First-principles data

According to r2SCAN meta-GGA, monoclinic RbBiO₂ (C2/c, #15) has a dimensionless Fröhlich coupling strength for electrons of 3.03, a polaron binding energy E_pol (electron) of 139 meV, an electron polaron effective mass of 1.8 m_0, a hole Fröhlich coupling constant of 4.55, a stabilisation energy of the hole polaron of 204 meV and a mean LO phonon frequency ωLO of 43 meV.

According to MACE-MPA-0 (machine-learned potential), monoclinic Hg₂Ag₃ (C2/m, #12) (remark: without LO-TO splitting) has a highest-frequency Γ mode without LO–TO splitting of 108 cm-1.

According to r2SCAN meta-GGA, PdPt2Ag (P4/mmm) has a number of 4d electrons per palladium atom in filled states of 9.3, a mean energy of the filled palladium 4d states measured from the Fermi level of -2.66 eV, a number of 5d electrons per platinum atom in filled states of 9.1, a mean energy of the filled platinum 5d states measured from the Fermi level of -2.80 eV, a number of 4d electrons per silver atom in filled states of 9.8 and a mean energy of the filled silver 4d states measured from the Fermi level of -4.38 eV.

At the r2SCAN meta-GGA level, tetragonal CaMnRhGe₂ (I4̄m2, #119) shows a single-crystal elastic constant C11 of 147 GPa, a single-crystal elastic constant C12 of 65.4 GPa, a single-crystal elastic constant C13 of 68.7 GPa, a single-crystal elastic constant C33 of 155 GPa, a single-crystal elastic constant C44 of 56.6 GPa and a single-crystal elastic constant C66 of 55.5 GPa.

According to r²SCAN+rVV10, monoclinic AgBiP₂S₆ (P2₁, #4) has a formation enthalpy of -0.34 eV/atom.

At the r²SCAN+rVV10 level, triclinic BiPtS₃ (P1̄, #2) shows a magnetic moment per atom of 0.00 μ_B/atom.

According to r²SCAN+U, orthorhombic GdNi(SO₄)(OH)₃ (Pnma, #62) has a Vzz at the Gd nucleus of -29.4 ×10²¹ V/m², an EFG asymmetry parameter η at the Gd site of 0.09, a magnitude of e²qQ/h at the Gd site of 904 MHz, a frequency of the uppermost Gd NQR line of 453 MHz, a Vzz at the Ni nucleus of 6.10 ×10²¹ V/m² and an EFG asymmetry parameter η at the Ni site of 0.44.

According to r²SCAN+rVV10, tetragonal Ba₂HfSe₂S₂ (I4/mmm, #139) (for T = 300 K) has a lattice thermal conductivity along the a axis of 2.7 W/(m·K), a κ_lat (b axis) of 2.7 W/(m·K) and a κL along c of 1.4 W/(m·K).

At the r²SCAN and r²SCAN+rVV10 level, triclinic BaAg₂SnTeS₃ (P1, #1) (remark: signs depend on the cell's orientation) shows an EO coefficient r53 of -12.8 pm/V, an EO coefficient r43 of -10.9 pm/V, an EO coefficient r13 of 8.97 pm/V, an EO coefficient r23 of -6.05 pm/V, an EO coefficient r33 of 4.49 pm/V and an EO coefficient r62 of -3.79 pm/V.

At the r2SCAN meta-GGA level, tetragonal Ni₆SnSb (P4/mmm, #123) shows an imaginary part of the dielectric constant due to interband transitions at 3 eV of 8.6 and an imaginary part of the dielectric constant due to interband transitions at 5 eV of 9.1.

According to r2SCAN meta-GGA, NiAs-type magnesium selenide (P6₃/mmc, #194) has a bulk modulus B0 of 66 GPa. In experiments on MgSe (Fm-3m), the bulk modulus is 62.8 GPa (powder, energy-dispersive X-ray diffraction under pressure).

At the r2SCAN meta-GGA level, orthorhombic Ti₂Ir₅Ge (Pbam, #55) shows a D(EF) of 0.36 per eV per atom.

According to r²SCAN with HSE06 band edges, a Be_{Ge} center in chalcopyrite BeGeN₂ has a charge-state transition level (−1/−2) referenced to the VBM of 1.65 eV and a charge-state transition level (−1/−2) under the CBM of 2.81 eV.

At the HSE06 + spin-orbit coupling level, holes in BaYCuS3 (Cmcm) shows a Seebeck coefficient α for a doping density of 1e+18/cm³ at 300 K of 512 μV K⁻¹, a Seebeck coefficient α for a doping density of 1e+19/cm³ at 300 K of 320 μV K⁻¹, a Seebeck coefficient α for a doping density of 1e+20/cm³ at 300 K of 162 μV K⁻¹ and a Seebeck coefficient α for a doping density of 1e+21/cm³ at 300 K of 60 μV K⁻¹.

At the r²SCAN+U level, orthorhombic NiScAlO₄ (Imma, #74) shows a formation enthalpy of -2.93 eV/atom.

According to r²SCAN with HSE06 band edges, a v_{Bi} center in rhombohedral Bi₂ZnZrO₆ (R3, #146) (Wyckoff site 3a, (x, y, z) = (0, 0, 0), atomic chemical potentials minimizing the defect formation energy) has a formation energy with the Fermi level at midgap of 0.45 eV.

According to r2SCAN meta-GGA, cubic AcAg₄Tl (F4̄3m, #216) has a bulk modulus B0 of 73 GPa.

According to r²SCAN+rVV10, monoclinic GaIrS₃ (P2₁/m, #11) (for T = 300 K) has a median group velocity of heat-carrying phonons along the direction of lowest thermal conductivity of 1.2 km/s and a median relaxation time of heat-carrying phonons along the lowest-κ direction of 130 ps.

At the r2SCAN meta-GGA level, C54-TiSi₂(111)/Si(001) interface with S substituted for Si (1.12×10¹⁴/cm²) (remark: a lone dopant may differ; an idealized interface; this method failed its lab check) shows a relative energy when substituting for Si in the bulk-like region of Si (main interface site = 0) of 1.83 eV, a substitutional impurity energy in the seventh atomic plane of silicon, referenced to the principal interface site of 2.13 eV, a solute energy relative to the main interface site (Si site, third atomic layer on the Si side) of 0.68 eV, an energy at an interstitial site in the interface with respect to the main interfacial site of 0.03 eV, a relative energy E_rel on a lattice site in the 1st atomic plane of Si (main interface site taken as zero) of 0.06 eV and a substitutional site energy on the Si site in the first atomic layer of C54-TiSi₂, relative to the main interface site of 0.09 eV.

At the GGA-PBEsol level, tetragonal Mo₃Re₅ (P4/mmm, #123) shows a volume per atom of 14.9 Å³/atom.

At the r²SCAN+rVV10 level, amorphous Sb29Ge21In10Se40 (remark: a learned potential made the glass; its conductivities tend to be high) shows a 300 K min. thermal conductivity (Cahill-Pohl) of 0.33 W/(m·K), a Cahill minimum lattice thermal conductivity κ_min at high temperature of 0.34 W/(m·K), a longitudinal speed of sound of 2.73 km/s and a transverse sound velocity of 1.49 km/s.

At the r2SCAN meta-GGA level, GdNiC2 (Amm2) shows an ωp of 1.84 eV, an RMS Fermi velocity of 2.55 ×10⁵ m/s, a product of resistivity and mean free path of 41.6 ×10⁻¹⁶ Ω m², a lowest Drude plasma frequency of 1.32 eV, a largest intraband plasma frequency of 2.54 eV and a resistivity scaling figure of merit ρλ for the best axis of 24.1 ×10⁻¹⁶ Ω m².

At the r2SCAN meta-GGA level, orthorhombic Ti₈Ru₆CuAg (Fmm2, #42) shows a volume per atom of 14.7 Å³/atom.

According to r2SCAN meta-GGA, trigonal Pb₅HgSe₃Te₃ (P3m1, #156) has a formation enthalpy of -0.49 eV/atom.